Values from experiment

- MgCCo3 (Pm-3m, 5 atoms per cell, powder X-ray diffraction): volume of the conventional unit cell (lab-measured) 55 Å³
- Sb2O3 (Fd-3m, Z = 16, diffraction): volume of the conventional unit cell (lab-measured) 1370 Å³
- RbLa9Ir4O24 (I4/m, Z = 2, diffraction): volume of the conventional unit cell (lab-measured) 1070 Å³
- RuO2 (rutile, P42/mnm, 6 atoms per cell, 295 K): volume of the conventional unit cell (lab-measured) 63 Å³
- Cu2MnSnS4 (I-42m, Z = 2, 295 K, powder XRD): volume of the conventional unit cell (lab-measured) 330 Å³
- N2H16PbC6P2O6 (C2/c, 132 atoms per cell, 100 K, diffraction): volume of the conventional unit cell (lab-measured) 1220 Å³
- BeO (alpha, P63mc, Z = 2, 298 K): volume of the conventional unit cell (lab-measured) 28 Å³
- Zn(GaO2)2 (Fd-3m, Z = 8, Rietveld refinement of powder diffraction): volume of the conventional unit cell (lab-measured) 580 Å³
- Cr2N (P-31m, 9 atoms per cell, N sites partially disordered): volume of the conventional unit cell (lab-measured) 89 Å³
- CrH15C6Br3N3 (Pnma, 112 atoms per cell, 293 K, diffraction): volume of the conventional unit cell (lab-measured) 1320 Å³
- Ti2P2H4O11 (P-1, 38 atoms per cell, diffraction): volume of the conventional unit cell (lab-measured) 416 Å³
- MgB9N (R-3m, hexagonal axes, Z = 6, 293 K, diffraction): volume of the conventional unit cell (lab-measured) 526 Å³
- K3ScV2O8 (P-3m1, 14 atoms per cell, 293 K, diffraction): volume of the conventional unit cell (lab-measured) 215 Å³
- TbGeRh (Pnma, Z = 4, diffraction): volume of the conventional unit cell (lab-measured) 227 Å³
- InF3 (VF3 type, R-3c, hexagonal axes, Z = 6): volume of the conventional unit cell (lab-measured) 367 Å³
- MgSiO3 (orthorhombic perovskite (Pbnm), Pnma, 20 atoms per cell, single crystal, 300 K, (Pbnm setting, single-crystal x-ray diffraction): volume of the conventional unit cell (lab-measured) 163 Å³